Simulation summary

r2SCAN gives Fe2Co2Ge (No. 166) a largest site-resolved magnetic moment of 3.02 Bohr magnetons, a μ_0M_s of 1.65 T, a Fermi-level spin polarization magnitude of 23 % and an E(lowest non-FM order) − E(FM) of 121 meV per magnetic atom.

r2SCAN predicts that MnPt2Al4 (No. 166) has a largest site-resolved magnetic moment of 3.66 Bohr magnetons, a μ_0M_s of 0.00 T, a Fermi-level spin polarization magnitude of 0.00 % and an E(lowest non-FM order) − E(FM) of -21 meV per magnetic atom.

r²SCAN+U gives MnO2 (No. 60) a largest site-resolved magnetic moment of 2.51 Bohr magnetons, a μ_0M_s of 0.00 T and an E(lowest non-FM order) − E(FM) of -12.7 meV per magnetic atom. In experiments on MnO2 (rutile, P42/mnm), the ordered moment is 2.34 μB (for Mn, neutron scattering).

r²SCAN+U gives Pt2VO6 (No. 12) (remark: the magnetic order is undecided) a largest site-resolved magnetic moment of 0.84 Bohr magnetons, a μ_0M_s of 0.00 T and an E(lowest non-FM order) − E(FM) of -1 meV per magnetic atom.

r²SCAN+rVV10 predicts that Fe2NbN2 (No. 147) has a largest site-resolved magnetic moment of 2.64 Bohr magnetons, a μ_0M_s of 0.00 T, a Fermi-level spin polarization magnitude of 0.00 % and an E(lowest non-FM order) − E(FM) of -98 meV per magnetic atom.

r2SCAN predicts that CaMoO3 (No. 62) has a largest site-resolved magnetic moment of 0.86 Bohr magnetons, a μ_0M_s of 0.00 T, a Fermi-level spin polarization magnitude of 0.00 % and an E(lowest non-FM order) − E(FM) of -90 meV per magnetic atom.

r2SCAN gives Fe7Te6 (No. 35) (remark: the magnetic order is undecided) a largest site-resolved magnetic moment of 3.07 Bohr magnetons, a μ_0M_s of 0.00 T, a Fermi-level spin polarization magnitude of 0.00 % and an E(lowest non-FM order) − E(FM) of -112 meV per magnetic atom.

r2SCAN predicts that η-Mn3N2 (I4/mmm) has a largest site-resolved magnetic moment of 3.39 Bohr magnetons, a μ_0M_s of 0.00 T, a Fermi-level spin polarization magnitude of 0.00 % and an E(lowest non-FM order) − E(FM) of -263.3 meV per magnetic atom. In the lab, it shows an ordered moment of 3.4 μB (for Mn, 11 K, neutron powder diffraction).

r²SCAN+U gives Lu2CuO4 (No. 139) a largest site-resolved magnetic moment of 0.57 Bohr magnetons, a μ_0M_s of 0.00 T and an E(lowest non-FM order) − E(FM) of -176 meV per magnetic atom.

r2SCAN predicts that FeCo3Al2 (P-3m1) has a largest site-resolved magnetic moment of 2.90 Bohr magnetons, a μ_0M_s of 0.88 T, a Fermi-level spin polarization magnitude of 29 % and an E(lowest non-FM order) − E(FM) of 59 meV per magnetic atom.

r2SCAN predicts that CoZn3 (No. 139) has a largest site-resolved magnetic moment of 1.28 Bohr magnetons, a μ_0M_s of 0.24 T, a Fermi-level spin polarization magnitude of 53 % and an E(lowest non-FM order) − E(FM) of 10 meV per magnetic atom.

r2SCAN gives MnPd6Tl (No. 107) (remark: the magnetic order is undecided) a largest site-resolved magnetic moment of 4.22 Bohr magnetons, a μ_0M_s of 0.47 T, a Fermi-level spin polarization magnitude of 47 % and an E(lowest non-FM order) − E(FM) of -1 meV per magnetic atom.

r2SCAN gives FeCo3 (Pm-3m) a largest site-resolved magnetic moment of 2.92 Bohr magnetons, a μ_0M_s of 2.15 T, a Fermi-level spin polarization magnitude of 54 % and an E(lowest non-FM order) − E(FM) of 191 meV per magnetic atom.

r2SCAN predicts that LaFeRhSi2 (I-4m2) has a largest site-resolved magnetic moment of 1.91 Bohr magnetons, a μ_0M_s of 0.00 T, a Fermi-level spin polarization magnitude of 0.00 % and an E(lowest non-FM order) − E(FM) of -127 meV per magnetic atom.

r²SCAN+U predicts that Gd4Mo4O11 (No. 55) has a largest site-resolved magnetic moment of 6.86 Bohr magnetons and a μ_0M_s of 0.00 T.

r²SCAN+U gives Ni2Cr2Ge2O9 (No. 165) a largest site-resolved magnetic moment of 2.40 Bohr magnetons, a μ_0M_s of 0.00 T and an E(lowest non-FM order) − E(FM) of -50 meV per magnetic atom.

r²SCAN+U+rVV10 predicts that TlFeMo2O8 (No. 62) has a largest site-resolved magnetic moment of 4.02 Bohr magnetons, a μ_0M_s of 0.00 T and an E(lowest non-FM order) − E(FM) of -3 meV per magnetic atom.

r2SCAN predicts that Mn4Co5Ga (R-3m) (remark: the magnetic order is undecided) has a largest site-resolved magnetic moment of 3.16 Bohr magnetons, a μ_0M_s of 0.00 T, a Fermi-level spin polarization magnitude of 0.00 % and an E(lowest non-FM order) − E(FM) of -2 meV per magnetic atom.

r²SCAN+U gives Li2WF6 (P42/mnm) (remark: the magnetic order is undecided) a largest site-resolved magnetic moment of 0.93 Bohr magnetons, a μ_0M_s of 0.23 T and an E(lowest non-FM order) − E(FM) of 0.0 meV per magnetic atom.

r2SCAN gives TiCrB4 (P6/mmm) a largest site-resolved magnetic moment of 2.05 Bohr magnetons, a μ_0M_s of 0.47 T, a Fermi-level spin polarization magnitude of 61 % and an E(lowest non-FM order) − E(FM) of 25 meV per magnetic atom.

r2SCAN predicts that LiMnSe2 (No. 122) has a largest site-resolved magnetic moment of 3.84 Bohr magnetons, a μ_0M_s of 0.49 T, a Fermi-level spin polarization magnitude of 100 % and an E(lowest non-FM order) − E(FM) of 80 meV per magnetic atom.

r2SCAN gives Hf4NiSi (No. 124) (remark: the magnetic order is undecided) a largest site-resolved magnetic moment of 0.05 Bohr magnetons, a μ_0M_s of 0.05 T and a Fermi-level spin polarization magnitude of 9 %.

r2SCAN gives CoPdGe (No. 62) a largest site-resolved magnetic moment of 0.92 Bohr magnetons, a μ_0M_s of 0.24 T, a Fermi-level spin polarization magnitude of 53 % and an E(lowest non-FM order) − E(FM) of 13 meV per magnetic atom.

r2SCAN gives SrRu2O4 (I41) a largest site-resolved magnetic moment of 1.07 Bohr magnetons, a μ_0M_s of 0.00 T and an E(lowest non-FM order) − E(FM) of -85 meV per magnetic atom.

r2SCAN predicts that TcAl2 (I4/mmm) (remark: the magnetic order is undecided) has a largest site-resolved magnetic moment of 0.52 Bohr magnetons, a μ_0M_s of 0.22 T, a Fermi-level spin polarization magnitude of 50 % and an E(lowest non-FM order) − E(FM) of 4 meV per magnetic atom.

HSE06 gives spinel Fe2GeO4 a largest site-resolved magnetic moment of 3.49 Bohr magnetons and a μ_0M_s of 0.00 T. Experimentally, it has an ordered moment of 4.05 μB (for Fe, 1.8 K, neutron powder diffraction).

r²SCAN+U gives FeTiB2O6 (No. 15) a largest site-resolved magnetic moment of 3.93 Bohr magnetons, a μ_0M_s of 0.00 T and an E(lowest non-FM order) − E(FM) of -27 meV per magnetic atom.

r2SCAN gives ThCo3 (No. 63) a largest site-resolved magnetic moment of 1.81 Bohr magnetons, a μ_0M_s of 0.00 T and a Fermi-level spin polarization magnitude of 0.00 %.

r2SCAN gives Nb2VMn3 (No. 166) a largest site-resolved magnetic moment of 2.24 Bohr magnetons, a μ_0M_s of 0.55 T and a Fermi-level spin polarization magnitude of 42 %.

r2SCAN predicts that Al3MoO6 (R-3) has a largest site-resolved magnetic moment of 0.95 Bohr magnetons, a μ_0M_s of 0.00 T and an E(lowest non-FM order) − E(FM) of -66.4 meV per magnetic atom.

r2SCAN gives MgNi3C (Pm-3m) (remark: the magnetic order is undecided) a largest site-resolved magnetic moment of 0.17 Bohr magnetons, a μ_0M_s of 0.12 T, a Fermi-level spin polarization magnitude of 66 % and an E(lowest non-FM order) − E(FM) of 2 meV per magnetic atom.

r2SCAN gives ScZr3Fe2Ru2Sn4 (No. 6) a largest site-resolved magnetic moment of 2.62 Bohr magnetons, a μ_0M_s of 0.00 T, a Fermi-level spin polarization magnitude of 0.00 % and an E(lowest non-FM order) − E(FM) of -59.9 meV per magnetic atom.